r²SCAN gives TiMn6Ge6 (space group P-62m, no. 189) a maximum on-site magnetic moment of 3.52 μ_B, a μ0M of 1.06 T, a magnitude of the spin polarisation of the Fermi-level density of states of 20 % and an energetic preference for ferromagnetism over the lowest-lying alternative ordering of 23 meV per magnetic atom. HSE06, on the structure from r2SCAN+U gives TlFeF6 (space group R-3, no. 148) an optical dielectric constant ε∞ calculated with HSE06 of 2.60. r2SCAN+D4 gives SbF3 (space group Ama2) a D_calc of 4.66 g/cc and an energy above the convex hull of competing phases of -80 meV atom⁻¹. In the lab, it shows a density of 4.38 g/cm³. r²SCAN predicts that FeAl3O6 (space group Pc, no. 7) has a maximum on-site magnetic moment of 3.77 μ_B, a μ0M of 0.00 T and an energetic preference for ferromagnetism over the lowest-lying alternative ordering of -169 meV per magnetic atom. RPBE gives blue gold (AuIn2) (+3% biaxial strain in (111), no Poisson relaxation) a minimum optical phonon frequency ω_min at the Γ point (imaginary modes negative) of 86.99 1/cm. r2SCAN+rVV10 gives Hg2NbCl7 (space group Cc, no. 9) a net spin moment of 0.00 μ_B/atom. HSE06 predicts that zinc-blende manganese(II) selenide (space group F-43m, no. 216) has a net spin moment of 0.00 μ_B/atom. GW (G0W0 from PBE) predicts that c-boron monoarsenide (at 8 GPa) has a theoretical smallest direct gap of 4.195 eV. In the lab, BAs (zinc blende, F-43m) at ambient pressure shows a smallest direct gap of 4.12 eV (300 K, spectroscopic ellipsometry). PBEsol predicts that HfSiC2 (space group R3m, no. 160) (remark: doubtful) has a directionally averaged hole effective mass (harmonic mean) of 1.256 m₀. PBEsol predicts that VZr2CN2 (space group P3m1, no. 156) (fixed HfZr2CN2 cell) has a ρλ along the c-axis of 18.94 10⁻¹⁶ Ω m². PBE gives SrGe4 (space group I4/mmm, no. 139) (remark: doubtful) a D(E) averaged from about 0.2 eV below to about 0.2 eV above EF of 0.371 states/eV per atom. r2SCAN+rVV10 with independent particles and HSE06's gap, where absorption reaches 1 per μm gives Cs2LiAlCl6 (space group Fm-3m, no. 225) (gap: HSE06, wavelength: 589, thickness: 500) a photon energy at which the absorption coefficient reaches 1 μm⁻¹ of 5.73 eV.